Computed values

La2Ag2SiGa (P3m1) was studied in PET-OMat-S (machine-learned potential), where its volume equals 24 Å³ per atom.
CsRbAgCl4 (Cmcm) was studied in r²SCAN+rVV10, where its volume equals 30 Å³ per atom.
Within PET-MAD-S 1.6 (machine-learned potential), ordered Ba0.5Sr0.5PtGe3 (Amm2) (-0.5% uniaxial strain along [001]) is found to have a volume of 21 Å³ per atom.
nickel dithiocyanate (C2/m) was studied in r²SCAN+rVV10, where its volume equals 16 Å³ per atom. Experimentally, Ni(SCN)2 (C2/m) has a volume of 15.96 Å³/atom (2 K, diffraction).
SbRuF6 (R-3) was studied in DFT-r2SCAN, where its volume equals 15 Å³ per atom.
Zn2Au3Mg2 (Cmmm) was studied in DFT-r2SCAN, where its volume equals 17 Å³ per atom.
ordered Ag7In0.5Ga0.5 (Amm2) was studied in DFT-r2SCAN, where its volume equals 18 Å³ per atom.
Within rigid-ion Morse (force field), magnesium aluminium oxide (Imma) is found to have a volume of 9 Å³ per atom. In the lab, MgAl2O4 (Fd-3m) shows a volume of 9.45 Å³/atom (diffraction).
A randomly mixed alloy of LaV0.25Cr0.75O3 (Pnma) was studied in r²SCAN+U, where its volume equals 12 Å³ per atom.
Within DFT-r2SCAN, W2Ag3Na3O6F6 (R-3) is found to have a volume of 13 Å³ per atom. Measurements on it find a volume of 13.63 Å³/atom (diffraction).
hexagonal antiperovskite Ba3SbN was studied in r²SCAN+rVV10, where its volume equals 33 Å³ per atom.
Within DFT-PBEsol, chalcopyrite InAuTe2 is found to have a volume of 33 Å³ per atom.
celestine (strontium sulphate) (Pnma) was studied in DFT-HSE06, where its volume equals 13 Å³ per atom. In the lab, it shows a volume of 12.83 Å³/atom (diffraction).
Rh4Mn3Ge (I4/mmm) was studied in DFT-r2SCAN, where its volume equals 14 Å³ per atom.
Within MACE-MPA-0 (machine-learned potential), HfPt (P4/nmm) is found to have a volume of 19 Å³ per atom. When HfPt (Pm-3m) is measured, the volume is 16.85 Å³/atom (diffraction).
rhombohedral Bi2Se3 (R-3m) (+0.5% uniaxial strain along [11-20]) was studied in HSE06+D3, where its volume equals 29 Å³ per atom. In experiments on unstrained Bi2Se3 (R-3m), the volume is 28.38 Å³/atom (diffraction).
Within DFT-r2SCAN, AuAcSi (P63/mmc) is found to have a volume of 25 Å³ per atom.
lead(II) metavanadate (P-31m) was studied in CHGNet 0.3.0 (machine-learned potential), where its volume equals 13 Å³ per atom.
Within DFT-PBEsol, AlIn5As6 (P3m1) is found to have a volume of 27 Å³ per atom.
Within DFT-r2SCAN, TaRuSn16Zr6O48 (P-31m) is found to have a volume of 12 Å³ per atom.
RbFrTe (Pnma) was studied in r²SCAN+rVV10, where its volume equals 49 Å³ per atom.
Within r²SCAN+rVV10, PmNaTe2 (R-3m) is found to have a volume of 32 Å³ per atom.
silicon(IV) oxide (Ibam) was studied in DFT-r2SCAN, where its volume equals 13 Å³ per atom. In the lab, SiO2 (P3221) shows a volume of 12.55 Å³/atom (diffraction).
scandium monophosphide (P-6m2) was studied in PET-OMAD-S (machine-learned potential), where its volume equals 19 Å³ per atom. Experiment gives ScP (Fm-3m) a volume of 18.74 Å³/atom (diffraction).
W2Nb3 (Fmmm) was studied in PET-OMAD-S (machine-learned potential), where its volume equals 17 Å³ per atom.
Within GFN1-xTB (tight binding), ordered Ga0.25Al0.75P0.75Sb0.25 (Cm) (-1% uniaxial strain along [010]) is found to have a volume of 22 Å³ per atom.
Ti3ScN4 (Pm-3m) was studied in DFT-PBEsol, where its volume equals 10 Å³ per atom.
Within DFT-r2SCAN, CuBeP (F-43m) is found to have a volume of 13 Å³ per atom.
alpha-trimagnesium dibismuthide (P-3m1) was studied in rev-vdW-DF2, where its volume equals 28 Å³ per atom.
Within r²SCAN+rVV10, AlInSe3 (C2/m) is found to have a volume of 27 Å³ per atom.
Eu4Pa3O12 (P1) was studied in DFT-r2SCAN, where its volume equals 15 Å³ per atom.
Within r²SCAN+U+rVV10, cupric selenate (P-1) is found to have a volume of 12 Å³ per atom.